DFT results

PBEsol+DMFT predicts that Nb₂Co₄AlGa intermetallic in P4/mmm (ordering with P4/mmm symmetry, 67% of pairs unlike) has a Sommerfeld coefficient γ of 36.632 mJ/(mol K²).
r²SCAN gives YNi₃P₂ (yttrium nickel phosphide) in C2/m an E_above_hull of 9 meV atom⁻¹, a cohesive energy of 5.13 eV/atom, a Fermi-level density of states of 0.50 per eV per atom, a γ_band of 7.02 mJ/(mol K²) and a calculated density of 6.79 g/cm^3.
r²SCAN gives Zr₈NS₂ in C2/m an E_above_hull of 67 meV atom⁻¹, a cohesive energy of 6.10 eV/atom, a Fermi-level density of states of 0.87 per eV per atom, a γ_band of 22.4 mJ/(mol K²) and a calculated density of 6.46 g/cm^3.
r²SCAN predicts that Mg₈Au₂Ga intermetallic in Immm has an E_above_hull of 32 meV atom⁻¹, a cohesive energy of 2.45 eV/atom, a Fermi-level density of states of 0.28 per eV per atom, a γ_band of 7.2 mJ/(mol K²), a calculated density of 5.07 g/cm^3 and a heat of formation with spin-orbit effects included of -0.338 eV/atom.
r²SCAN predicts that Sr₈MgGa₂ intermetallic in C2/m has an E_above_hull of 56 meV atom⁻¹, a cohesive energy of 2.12 eV/atom, a Fermi-level density of states of 0.47 per eV per atom, a γ_band of 12.1 mJ/(mol K²) and a calculated density of 3.05 g/cm^3.
r²SCAN gives PtAg₂ intermetallic in P3̄m1 an E_above_hull of 0.0 meV atom⁻¹, a cohesive energy of 3.86 eV/atom, a Fermi-level density of states of 0.35 per eV per atom, a γ_band of 2.46 mJ/(mol K²), a calculated density of 13.94 g/cm^3 and a heat of formation with spin-orbit effects included of -0.046 eV/atom.
PBEsol+DMFT predicts that TaAlCo₄ intermetallic in F4̄3m has a Sommerfeld coefficient γ of 24.294 mJ/(mol K²).
PBEsol+DMFT predicts that LaScNi2Sn2 in P-3m1 (at 3 GPa) has a Sommerfeld coefficient γ of 7.056 mJ/(mol K²).
r2SCAN+rVV10 gives La4Ir2Te in R-3m an E_above_hull of 25 meV atom⁻¹, a cohesive energy of 5.96 eV/atom, a Fermi-level density of states of 0.37 per eV per atom, a γ_band of 6.02 mJ/(mol K²), a calculated density of 8.09 g/cm^3 and a heat of formation with spin-orbit effects included of -0.985 eV/atom.
r²SCAN gives HfPd₂ intermetallic in Cmcm an E_above_hull of 14 meV atom⁻¹, a cohesive energy of 5.67 eV/atom, a Fermi-level density of states of 0.42 per eV per atom, a γ_band of 2.94 mJ/(mol K²), a calculated density of 12.96 g/cm^3 and a heat of formation with spin-orbit effects included of -0.812 eV/atom.
r²SCAN gives Y₃Ni₂Ru intermetallic in P4/mmm an E_above_hull of 21 meV atom⁻¹, a cohesive energy of 5.00 eV/atom, a Fermi-level density of states of 0.51 per eV per atom, a γ_band of 7.26 mJ/(mol K²) and a calculated density of 6.97 g/cm^3.
r²SCAN predicts that SrC₂O₂N₂ (strontium cyanate) in R3c has a CV at 50 K of 21.7 J/(mol K), a CV at 100 K of 47.6 J/(mol K), a CV at 200 K of 76.3 J/(mol K), a CV at 298 K of 96.6 J/(mol K), a CV at 600 K of 136.5 J/(mol K) and a CV at 1000 K of 157.5 J/(mol K).
r2SCAN+rVV10 gives amorphous ZnO-SnO₂ (25 mol% SnO₂, balance ZnO) (remark: a learned potential made the glass) a vibrational entropy at 300 K of 2.72 k_B per atom and a vibrational zero-point energy of 60.5 meV atom⁻¹.
r2SCAN+rVV10 predicts that NdTeCl in P4/nmm has a lattice vibrational entropy at 50 K of 15.0 J/(mol K), a lattice vibrational entropy at 100 K of 45.0 J/(mol K), a lattice vibrational entropy at 200 K of 88.8 J/(mol K), a lattice vibrational entropy at 298 K of 116.7 J/(mol K), a lattice vibrational entropy at 600 K of 168.0 J/(mol K) and a lattice vibrational entropy at 1000 K of 206.1 J/(mol K).
r²SCAN gives Zr₂Rh₃In intermetallic in P3̄m1 an E_above_hull of 44 meV atom⁻¹, a cohesive energy of 5.83 eV/atom, a Fermi-level density of states of 0.86 per eV per atom, a γ_band of 12.12 mJ/(mol K²) and a calculated density of 9.70 g/cm^3.
r²SCAN gives t-zirconium(IV) oxide (ZrO2) a direction-averaged CLTE at 300 K of 11.31 ×10⁻⁶ K⁻¹, a heat-capacity-weighted average of the mode Grüneisen parameters at 300 K of 2.243, an isobaric heat capacity at 300 K of 57.87 J/(mol K) and an entropy S at T = 298.15 K of 55.71 J/(mol K). In experiments on it, the linear thermal expansion coefficient is 10.5 10⁻⁶/K (tetragonal, 273 to 1273 K) and the heat capacity is 51.6 J/(mol K) (tetragonal, ceramic, 298 K). In experiments on ZrO2 (P21/c), the standard entropy is 50.4 J/(mol K) (298.15 K, evaluated compilation).
PBEsol+DMFT at 600 K with a fixed double counting predicts that Sc₁₂Co₆Ga intermetallic in Im3̄ has a magnetic-ion character at the poorer band edge in DMFT, set to 0 if gapless or if a wide band determines the gap of 0.00 % and an electronic heat capacity coefficient by DMFT of 44.8 mJ/(mol K²).
PBEsol+DMFT gives Co₄Pt intermetallic in Immm (at the lattice parameters of Co₄Ni) a Sommerfeld coefficient γ of 51.10 mJ/(mol K²).
PBEsol+DMFT gives Rh in P63/mmc (+1% biaxial strain in the (0001) plane) a Sommerfeld coefficient γ of 4.130 mJ/(mol K²). Experimentally, unstrained Rh (Fm-3m) has a Sommerfeld coefficient of 4.9 mJ/(mol K²) (from 1.2 to 2.0 K data).
r2SCAN+rVV10 predicts that NaGaPo2 in I4/mcm has an E_above_hull of 0.0 meV atom⁻¹, a cohesive energy of 2.78 eV/atom, a Fermi-level density of states of 0.011 per eV per atom, a γ_band of 0.12 mJ/(mol K²), a calculated density of 6.96 g/cm^3 and a heat of formation with spin-orbit effects included of -0.439 eV/atom.
PBEsol+DMFT predicts that RuWO₅ (ruthenium tungsten oxide) in Amm2 has a Sommerfeld coefficient γ of 5.712 mJ/(mol K²).
r²SCAN gives amorphous W₅₇B₃₁Mo₁₂ (remark: a learned potential made the glass) a DOS(EF) of 0.46 per eV per atom and an unrenormalised electronic heat capacity coefficient of 1.3 ×10⁻⁴ k_B/K per atom.
r²SCAN predicts that PuOs₃B₂ (plutonium osmium boride) in P6/mmm has an E_above_hull of 34 meV atom⁻¹, a cohesive energy of 6.99 eV/atom, a Fermi-level density of states of 0.62 per eV per atom, a γ_band of 8.76 mJ/(mol K²), a calculated density of 17.43 g/cm^3 and a heat of formation with spin-orbit effects included of -0.338 eV/atom.
GGA-PBEsol gives Co₂SiGe₃ in Pn3̄m a direction-averaged CLTE at 300 K of 11.36 ×10⁻⁶ K⁻¹, a heat-capacity-weighted average of the mode Grüneisen parameters at 300 K of 1.868, an isobaric heat capacity at 300 K of 142.50 J/(mol K) and an entropy S at T = 298.15 K of 175.92 J/(mol K).
PBEsol+DMFT gives Ni₆SiSb in P4/mmm a Sommerfeld coefficient γ of 10.744 mJ/(mol K²).
r²SCAN predicts that Ti₂PtN (titanium platinum nitride) in Cmcm has an E_above_hull of 22 meV atom⁻¹, a cohesive energy of 6.41 eV/atom, a Fermi-level density of states of 0.46 per eV per atom, a γ_band of 4.32 mJ/(mol K²), a calculated density of 10.02 g/cm^3 and a heat of formation with spin-orbit effects included of -1.452 eV/atom.
PBEsol+DMFT predicts that AlFeNi₂C (aluminum iron nickel carbide) in P4/mmm has a Sommerfeld coefficient γ of 19.065 mJ/(mol K²).
GGA-PBEsol predicts that GaAsO₄ (gallium(III) arsenate) in I4̄ has a lowest optical phonon frequency at Γ (imaginary shown as negative) of 131.7 cm-1, a relative permittivity εr (electronic contribution, averaged over directions) of 2.789, a direction-averaged CLTE at 300 K of 4.671 ×10⁻⁶ K⁻¹, a heat-capacity-weighted average of the mode Grüneisen parameters at 300 K of 0.181, an isobaric heat capacity at 300 K of 107.76 J/(mol K) and an entropy S at T = 298.15 K of 125.76 J/(mol K). In experiments on GaAsO4 (P3121), the heat capacity is 118.26 J/(mol K) (298 K).
PBEsol+DMFT gives ScRu3C in Pm-3m a Sommerfeld coefficient γ of 7.280 mJ/(mol K²).
PET-OMAD-S (machine-learned potential) predicts that GaAs (gallium monoarsenide) in Cmc2₁ has a direction-averaged CLTE at 300 K of 3.874 ×10⁻⁶ K⁻¹, a heat-capacity-weighted average of the mode Grüneisen parameters at 300 K of 0.435, an isobaric heat capacity at 300 K of 46.76 J/(mol K) and an entropy S at T = 298.15 K of 68.24 J/(mol K). As measured, GaAs (F-43m) has a linear thermal expansion coefficient of 5.7 10⁻⁶/K (rounded guide value), a Grüneisen parameter of 0.72 (298 K), a heat capacity of 50.8 J/(mol K) (300 K) and a standard entropy of 64.26 J/(mol K) (298 K).
PBEsol+DMFT gives Mg₂Sc₂Co intermetallic in I4/mmm a Sommerfeld coefficient γ of 13.715 mJ/(mol K²).
r2SCAN+rVV10 gives Sr₅Au₂Bi₅ intermetallic in C2/m an E_above_hull of 32 meV atom⁻¹, a cohesive energy of 3.40 eV/atom, a Fermi-level density of states of 0.36 per eV per atom, a γ_band of 10.2 mJ/(mol K²), a calculated density of 7.96 g/cm^3 and a heat of formation with spin-orbit effects included of -0.883 eV/atom.